Computed values

Calculations on CdS [P63mc] with r2SCAN+rVV10 and r2SCAN yield a frequency of the most intense IR-active phonon of 236 cm^-1, an intensity of the strongest IR band of 363 km/mol, a total infrared intensity of 551 km/mol and a largest ω_LO among the polar modes of 301 cm^-1. In the lab, CdS (phase not stated) shows a zone-centre LO phonon of 37.9 meV (mode labelled Gamma15).
With r2SCAN, we obtain for Cu2As [P4/nmm] a bare intraband plasma frequency ħω_p of 6.31 eV, a minimum unscreened ħω_p over polarizations of 5.36 eV, a lowest plasmon frequency of 2.09 eV, a width of the transparency window above the plasmon of 0.00 eV, a −ε′/ε″ (633 nm) of 0.16 and a solar energy absorption of an opaque layer of 38 %.
Calculations on CuNiO2 [P63/mmc] with r2SCAN+U yield an E_form of -0.9 eV per atom.
With r2SCAN, we obtain for Pt9Al2Sn [P4/mmm] an average volume per atom of 15 Å³/atom.
With r2SCAN, we obtain for YGa [Pm-3m] a mean Bader atomic volume of yttrium of 17.3 Å³ and a mean Bader atomic volume of gallium of 28.1 Å³.
Calculations on the (001) surface of Bi2NiO6 [P42/mnm] (ending in half a plane of NiO2 over BiO2) with r2SCAN yield a surface energy σ of 1.2 J/m2.
With PET-OMat-S (machine-learned potential), we obtain for InMgSb [R3m] ((0001)-plane biaxial strain: -1.2%) a strain energy of 1.192 meV per atom and a mean in-plane stress σ_∥ (positive = tensile) of -0.536 GPa.
Calculations on Au6As3Te2Se [Cm] with r2SCAN yield a near-Fermi-level density of states (DOS, window half-width ≈ 0.4 eV) of 0.354 states/eV per atom, a Voigt–Reuss–Hill shear modulus of 16.28 GPa, a VRH Young's modulus of 40.58 GPa, a ν (Hill average) of 0.246, a speed of sound (longitudinal, polycrystalline) of 2.142 km s⁻¹ and a speed of sound (shear waves, polycrystal) of 1.243 km s⁻¹.
With PBEsol, from the optical spectrum, we obtain for NbCrGe [P-62m] (wavelength: 633, thickness: 10) a conduction-electron plasma energy of 1.86 eV.
With HSE06, we obtain for W on La's site in La6WO12 [R-3] a (3+/2+) level relative to the valence band maximum of 3.20 eV, a (3+/2+) level's depth below the conduction band minimum of 1.36 eV, a (2+/+) level relative to the valence band maximum of 3.57 eV, a (2+/+) level's depth below the conduction band minimum of 1.00 eV, a (+/0) level relative to the valence band maximum of 3.62 eV and a (+/0) level's depth below the conduction band minimum of 0.95 eV.
Calculations on Hf3Ni3Sb4 [I-43d] with r2SCAN yield an energy above hull (E_hull) of 47 meV per atom, a cohesive energy of 4.93 eV per atom, a D_calc of 10.76 g/cm3 and a ΔE_f with SOC of -0.599 eV per atom.
With r2SCAN+rVV10, we obtain for rock-salt GdTe a magnetization M of 0.0 Bohr magnetons per atom.
Calculations on MgPb4Se4Te [I4mm] with r2SCAN yield an electron effective mass of 0.28 m_0.
With r2SCAN, we obtain for CaLaAl3O7 [P21] an elastic constant C44 of 77.4 GPa, an elastic constant C55 of 46.7 GPa, an elastic constant C66 of 37.9 GPa, an elastic constant C15 of 2.1 GPa, an elastic constant C25 of 5.6 GPa and an elastic constant C35 of -1.5 GPa.
With r2SCAN, we obtain for CoAu2In2 [P3m1] a lowest Γ-point phonon frequency excluding acoustic modes (imaginary reported as negative) of 68.63 cm^-1.
With r2SCAN, we obtain for TlBiS2 [P-1] (no spin) an average volume per atom of 29 Å³/atom. In the lab, TlBiS2 (R-3m) shows a volume of 26.59 Å³/atom (295 K, diffraction).
With r2SCAN, we obtain for Os2As3P [Pm] an electron effective mass of 0.82 m_0.
Calculations on Tl3Pu2HfS6 [C2/m] with r2SCAN+rVV10 yield a DOS(E_F) of 0.50 per eV per atom.
With DD-RSH-CAM, we obtain for Zn on As's site in SrZn2As2 [P-3m1] (remark: further charges may be stable) a (3+/2+) level relative to the valence band maximum of 0.02 eV, a (3+/2+) level's depth below the conduction band minimum of 1.30 eV, a (2+/+) level relative to the valence band maximum of 0.25 eV, a (2+/+) level's depth below the conduction band minimum of 1.08 eV, a (+/0) level relative to the valence band maximum of 0.57 eV and a (+/0) level's depth below the conduction band minimum of 0.75 eV.
With r2SCAN, we obtain for LaMnAgSi2 [I-4m2] an imaginary part of the interband dielectric function at 3 eV of 14 and an imaginary part of the interband dielectric function at 5 eV of 9.4.
Calculations on LaAg3Au [P21/m] with r2SCAN yield a mean Bader atomic volume of lanthanum of 22.2 Å³, a mean Bader atomic volume of silver of 20.3 Å³ and a mean Bader atomic volume of gold of 24.5 Å³.
Calculations on Zn2SeS [R3m] with GW (G0W0 from r2SCAN) yield a calculated min. direct gap of 2.99 eV, a Z_VBM of 0.79, a Z factor at the conduction band edge of 0.81, a calculated band gap in the presence of spin-orbit coupling of 2.89 eV and a calculated minimum direct band gap with spin-orbit coupling of 2.89 eV.
Calculations on NbN(10-11) [P-6m2] grown on Ag2BaS2(0001) [P-3m1] with r2SCAN+rVV10 yield a shortest distance across the interface of 2.67 Å and an interfacial dipole energy of 0.328 eV.
With r2SCAN, we obtain for Y8Ni2S [C2/m] a 4d-projected local density of states at the Fermi level per eV per yttrium atom of 0.77, a 3d-projected local density of states at the Fermi level per eV per nickel atom of 0.23 and a 3p-projected local density of states at the Fermi level per eV per sulfur atom of 0.042.